DFT (PBEsol) gives InRh2Fe (P4/mmm) (uniaxially strained by -4.5% along [100], zero transverse strain) a lowest optical phonon at the zone centre (negative if imaginary) of 145.0 cm⁻¹.

DFT (r2SCAN) gives the (001) surface plane of RhNbP (Pnma) (terminated by Nb over P) an outer atoms move out from slab middle (Nb) of -0.18 Å.

DFT (r2SCAN) gives CuIr4Rh5 (P4/mmm) a field gradient Vzz (Cu) of 0.68 ×10²¹ V/m², a field gradient's asymmetry (Cu) of 0.00, a quadrupole coupling size (Cu) of 3.63 MHz and a highest NQR line (Cu) of 1.81 MHz.

DFT (r2SCAN) gives Sc2PSe (R-3m) a mean Bader basin volume (Sc) of 10.9 Å³, a mean Bader basin volume (P) of 27.4 Å³ and a mean Bader basin volume (Se) of 29.1 Å³.

DFT (r2SCAN) gives AlGa4Mg3 (Pmma) an absorption of a small sphere in water (400 to 700 nm) of 5.6 μm²/μm³ and an absorption of a small sphere in water (700 to 1350 nm) of 1.1 μm²/μm³.

DFT (r2SCAN) predicts that InRh2Ca2 (Immm) has a volume of 22 Å³/atom.

hybrid DFT (HSE06) gives ilmenite-type TiZnO3 a calculated smallest direct gap of 4.780 eV. In the lab, it shows a band gap of 3.06 eV.

r2SCAN+U predicts that NiCaO3 (I4/mcm) has a magnetic moment of 0.0 μB/atom.

DFT (r2SCAN) gives InS2BrO8 (C2/m) an electrons per atom (filled shells, In 5s) of 0.5, a band centre from the valence band top (filled shells, In 5s) of -9.23 eV, an electrons per atom (filled shells, In 5p) of 0.8, a band centre from the valence band top (filled shells, In 5p) of -7.34 eV, an electrons per atom (filled shells, S 3p) of 1.2 and a band centre from the valence band top (filled shells, S 3p) of -7.21 eV.

r2SCAN+rVV10 predicts that NbRbOBr4 (C2) (evaluated at temperature T = 300 K) has a lattice thermal conductivity (a) of 0.50 W/(m K), a lattice thermal conductivity (b) of 2.2 W/(m K) and a lattice thermal conductivity (c) of 0.90 W/(m K).

DFT-LDA gives monoclinic WZnO4 (uniaxial strain ε = -2% along [010]) a volume of 11 Å³/atom. In the lab, unstrained WZnO4 (P2/c) shows a volume of 11.07 Å³/atom (293 K, diffraction).

DFT (r2SCAN) gives Pt2Ta (Cmcm) a mean on site force constant (Ta) of 187 N/m and a mean on site force constant (Pt) of 155 N/m.

Boltzmann equation in r2SCAN predicts that AuZnCsTe2 (Cmme) (temperature: 300) has a mean width of the phonons, as a share of their frequency, at 300 K by the Boltzmann equation in r2SCAN of 9.35 %.

DFT (r2SCAN) predicts that InTiPt2 (Pmmn) has an interband ε2 (0.5 eV) of 40, an interband ε2 (0.75 eV) of 38, an interband ε2 (1 eV) of 30, an interband ε2 (1.25 eV) of 28, an interband ε2 (1.5 eV) of 28 and an interband ε2 (2 eV) of 19.

r2SCAN with spin–orbit coupling predicts that PdNb2S5 (C2/m) (remark: The undoped crystal's own electrons and holes change the coefficient by 10 μV/K or more up to 10²¹ per cm³ at 300 K, up to 10²¹ at 600 K and up to 10²¹ at 900 K, and the second set's often at heavier doping and lower temperature too. Those values, of which some even have their sign reversed, hang on the overlap, and on giving electrons and holes the same relaxation time. r2SCAN can close a real gap. HSE06 gives these bands no gap) has a undoped Seebeck coefficient (third, 300 K) of 16 μV/K, a undoped Seebeck coefficient (third, 600 K) of 21 μV/K and a undoped Seebeck coefficient (third, 900 K) of 43 μV/K.

DFT (r2SCAN) gives epsilon-SnCu3 (Pmmn) (remark: metallic, and in good metals electrons carry most of the heat) an electronic thermal conductivity by Wiedemann Franz at 300 K of 120 W/(m K), a bulk over shear modulus of 2.74, a longitudinal sound speed of 4.49 km/s, a transverse sound speed of 2.23 km/s, a mean sound speed of 2.50 km/s, a Debye temperature of 308 K and a minimum lattice thermal conductivity of 0.86 W/(m K).